Measured properties

compound, source, unit cell volume [Å³]
"SnI4 (cubic, Pa-3, 40 atoms per cell)", measured, 1849
"CoS (P63/mmc, 4 atoms per cell, diffraction)", measured, 50.66
"Ba2Cu2Ni(SeO)2 (I4/mmm, Z = 2, powder XRD)", measured, 328.9
"LiFeO2 (I41/amd, Z = 4, powder, 295 K, time-of-flight neutron diffraction)", measured, 143.2
"TmNiO3 (P21/c, Z = 4, diffraction)", measured, 208.9
"Tm2O3 (Ia-3, Z = 16, diffraction)", measured, 1150
"Sb2Pd (Pa-3, 12 atoms per cell, single crystal, single-crystal X-ray diffraction)", measured, 270.3
"Fe4O5 (Cmcm, 36 atoms per cell, X-ray powder diffraction)", measured, 357
"USnPd (CaIn2 type, P63/mmc, Z = 2, X-ray diffraction)", measured, 134.4
"Zn3Fe2Se6O18 (P21/c, 58 atoms per cell, 293 K, diffraction)", measured, 796.5
"TmVO4 (I41/amd, Z = 4, powder)", measured, 312.7
"BaZn2P2 (I4/mmm, 10 atoms per cell, diffraction)", measured, 213.7
"BaSi2 (cubic SrSi2 type, P4332, 12 atoms per cell, metastable phase)", measured, 302.8
"Ag3AsS3 (R3c, hexagonal axes, Z = 6, 300 K, diffraction)", measured, 883.3
"Sm (α-Sm (rhombohedral), R-3m, hexagonal axes, 9 atoms per cell, 298 K, hexagonal cell)", measured, 298.1
"ThRu2 (MgCu2 type, Fd-3m, 24 atoms per cell)", measured, 447.5